First-principles data

Formula; Symmetry; Method; Remark; Heat of formation [eV per atom]; experiment
Ni4ZnSb; C2/m; LDA; -; -0.1; -
HfMoTa2Si4; Pmmm; vdW-DF-cx; doubtful: it includes the strain energy of another functional's geometry; -0.3; -
NbNiAs2; Pnma; r²SCAN; -; -0.5; -
TlRu(SO4)2; C2/m; r²SCAN; -; -1.3; -
Ti3GaC2; P63/mmc; r²SCAN; -; -0.9; -
Li2AgAsS4; I-42m; optB88-vdW; -; -0.7; -
Li3Pd4Sb; I4/mmm; r²SCAN+rVV10; -; -0.5; -
WFe2Ni5; I4/mmm; PET-OMat-S (machine-learned potential); -; 0.0; -
Mg2HgCdS4; P-42m; r²SCAN; -; -1.1; -
Ba2MnPaS5; Cmc21; r²SCAN+rVV10; -; -2.0; -
ZnSnS; P3m1; RPA@r²SCAN; -; -0.3; -
CrCo; Cm; r²SCAN; -; 0.2; -
MgS; F-43m; r²SCAN; -; -1.7; MgS (Fm-3m): formation enthalpy = -345 kJ/mol (298 K, thermochemical tables)
La6Sb3SeS2; C2/m; MACE-MPA-0 (machine-learned potential); -; -1.6; -
Ca2Ta2O7; C2; r²SCANh; -; -3.3; -
ordered Sn0.2Si0.8C; R3m; PET-OMat-S+D3(BJ) (machine-learned potential); -; 0.0; -
Rh4GaAs; Pmc21; r²SCAN; -; -0.4; -
CoPd4Ga3; Pbam; r²SCAN; -; -0.5; -
KCeNbO5; C2/c; r²SCAN; -; -3.0; -
La2CoAg; P21/m; PET-OMat-S (machine-learned potential); doubtful: it relaxed to a cell whose proportions differ from the given one's by over 8%; -0.2; -
SrPdIn; P-6m2; GGA-PBEsol; -; -0.5; -
Sc4GaAlN2; P-6m2; r²SCAN; -; -1.3; -
TiNi5; P63/mmc; r²SCAN+rVV10; -; -0.1; -
Nb4VN5; Amm2; vdW-DF-cx; -; -1.6; -
Zr12AuAl3; P4/mmm; r²SCAN; -; -0.3; -
Mg3Zr4N7; Cmmm; r²SCAN+rVV10; -; -1.7; -
Li6Au2IBr3; C2; LDA; doubtful: it includes the strain energy of another functional's geometry; -1.2; -
ScHf; Pmmn; r²SCAN; -; 0.0; -
HfMnAu4; C2/m; r²SCAN+rVV10; -; -0.5; -
CaCo2; Fd-3m; r²SCAN; -; 0.2; -
Pd4V3Mo4N5; P-6m2; r²SCAN; -; -0.7; -
La3ScO6; R-3; r²SCAN; -; -3.7; -